| crystal | space group | case | measured | functional | remark | V/N [Å^3/atom] |
|---|---|---|---|---|---|---|
| VRuAs | P-62m, #189 | - | - | DFT-r2SCAN | - | 14.6 |
| Ir4As4Se3S | R3, #146 | - | - | DFT-HSE06 | - | 17.1 |
| GaNbO4 | C2/m, #12 | biaxially strained by +3% in the (010) plane | unstrained GaNbO4 (C2): volume = 12.59 Å³/atom (diffraction) | DFT-HSE06 | - | 12.8 |
| ScGaN2 | P3m1, #156 | -3% [1-100] uniaxial strain | - | DFT-PBEsol | - | 12.6 |
| W4C2SiGe | P-6m2, #187 | - | - | rSCAN | - | 13.0 |
| CsBiSeS | R3m, #160 | - | - | r2SCAN+rVV10 | - | 31.8 |
| Ge5As2Te8 | P-3m1 | - | - | r2SCAN+rVV10 | - | 26.8 |
| MgS | P63/mmc, #194 | - | MgS (Fm-3m): volume = 17.61 Å³/atom (diffraction) | DFT-r2SCAN | - | 21.1 |
| Pd6CuAs | I4/mmm | - | - | DFT-r2SCAN | - | 14.5 |
| TeBr3 | Cm, #8 | at 2 GPa | - | rVV10 | - | 30.8 |
| Mg2HfNb3N6 | C2/m, #12 | - | - | DFT-r2SCAN | - | 10.6 |
| BaSrAgSbO6 | I-4, #82 | - | - | MACE-MPA-0 (machine-learned potential) | - | 14.9 |
| Zr4Ru3Cu | Pmmm | - | - | DFT-r2SCAN | - | 17.3 |
| Sn3GeO8 | P-4m2 | -1% biaxial strain in the (110) plane | - | rigid-ion Morse (force field) | - | 12.4 |
| CoAl3O6 | R32, #155 | without spin polarization | - | DFT-r2SCAN | - | 8.5 |
| Si | Ia-3, #206 | +2.4% [001] uniaxial strain | unstrained Si (Ia-3): volume = 18.26 Å³/atom (diffraction) | HISS | - | 18.3 |
| ScBi2AlGaN5 | Cm, #8 | - | - | DFT-r2SCAN | - | 14.8 |
| Ge5SSe3Te | R3m, #160 | - | - | HSEsol+SOC | - | 22.5 |
| AuRhS2 | R3m | - | - | r2SCAN+rVV10 | - | 17.7 |
| UReB3 | P63/mmc, #194 | +0.8% [11-20] uniaxial strain | unstrained UReB3 (P63/mmc): volume = 11.40 Å³/atom (diffraction) | rMS-RPBEl | - | 11.3 |
| CoNi3Al4 | P4/mmm, #123 | - | - | DFT-r2SCAN | - | 11.7 |
| Sr3AsBr3 | Pm-3m | - | - | HISS | - | 34.8 |
| LiVMoO6 | Cm | - | - | r2SCAN+rVV10 | - | 11.4 |
| K2NiC25N(PF6)F4 | P1 | - | - | r2SCAN+rVV10 | - | 12.8 |
| La2AsN | P4/nmm, #129 | - | - | DFT-r2SCAN | - | 25.0 |
| Ba2SmInS5 | Cmc21, #36 | - | - | r2SCAN+rVV10 | - | 26.9 |
| V4WCr3 | Pmmm, #47 | - | - | DFT-r2SCAN | - | 13.2 |
| Mn3Ga2O8 | C2/m, #12 | - | - | r2SCAN+U | - | 10.9 |
| Mn6Rh5Pt | Cmmm, #65 | - | - | DFT-r2SCAN | - | 14.2 |
| SrZnGa3 | I4mm, #107 | - | - | DFT-r2SCAN | - | 20.4 |
| CaGd2InS | P4/mmm, #123 | - | - | DFT-PBEsol | not the ground state | 28.0 |
| ZnTa2O6 | P42/mnm | +0.5% biaxial strain in the (100) plane | unstrained ZnTa2O6 (Pbcn): volume = 11.32 Å³/atom (diffraction) | MACE-MPA-0 (machine-learned potential) | - | 11.9 |